Within HSE, the (101) surface of anglesite (PbSO4) (Pnma) (ending in Pb over 2 O, from the bulk band edges) is found to have a surface electron affinity of 1.69 eV.
MnInSi (Pmmm) was studied in PBEsol+DMFT, where its largest persistent d-electron local moment in the paramagnet equals 1.311 Bohr magnetons, its largest instantaneous d-electron local moment equals 2.296 Bohr magnetons and its ratio of the quasiparticle effective mass to the band mass equals 2.865.
Experimentally, Fe2MnSi (Fm-3m) has a volume of 10.92 Å³/atom (diffraction). Within r²SCAN+rVV10, Fe2MnSi (Fm-3m) is found to have a V/N of 10.7 Å³ per atom.
LaNi2ScSn2 (P-3m1) (+0.75% shear strain between [11-20] and [0001]) was studied in r²SCAN, where its lowest Γ-point phonon frequency excluding acoustic modes (imaginary reported as negative) equals 89.71 1/cm.
Mg on Ga's site in Ga4SnS7 (Pc) (site 2a at 0.5 0.07 0.0) was studied in HSE, where its trap level Et − Ev (+/0) equals 0.64 eV, its trap depth Ec − Et (+/0) equals 2.60 eV, its trap level Et − Ev (0/-) equals 0.66 eV and its trap depth Ec − Et (0/-) equals 2.58 eV.
ZrPd6Sn (P4/mmm) was studied in r²SCAN, where its C11 equals 252 GPa, its C12 equals 135 GPa, its C13 equals 138 GPa, its C33 equals 243 GPa, its C44 equals 88.5 GPa and its C66 equals 86.7 GPa.
Fr2Np3O14Te2 (P-1) was studied in r²SCAN, where its net spin moment equals 0.00 Bohr magnetons per atom.
Nb3PTe3 (P63/m) was studied in r²SCAN, where its average QTAIM charge of Nb equals 1.14 e, its average QTAIM charge of P equals -1.38 e and its average QTAIM charge of Te equals -0.68 e.
Within r²SCAN, RhTi3 (Cmcm) is found to have an average QTAIM charge of Ti of 0.76 e and an average QTAIM charge of Rh of -2.27 e.
Within r²SCAN, Ag3PS3 (P21/c) is found to have an effective mass of conduction electrons along a direction inclined 12° to the reciprocal lattice vector a* of 0.61 mₑ, a b-axis electron effective mass of 0.82 mₑ and an electron m* at 12° relative to the c axis of 1.9 mₑ.
The (10-17) surface of P2Te3 (R-3m) was studied in r²SCAN+D4, where its γ_surf equals 0.14 J/m².
Br6K2Mg (C2/m) was studied in r²SCAN+rVV10, where its absorptive part of the interband relative permittivity at 0.5 eV equals 0.00, its absorptive part of the interband relative permittivity at 0.75 eV equals 0.03, its absorptive part of the interband relative permittivity at 1 eV equals 0.31, its absorptive part of the interband relative permittivity at 1.25 eV equals 0.20, its absorptive part of the interband relative permittivity at 1.5 eV equals 0.18 and its absorptive part of the interband relative permittivity at 2 eV equals 0.16.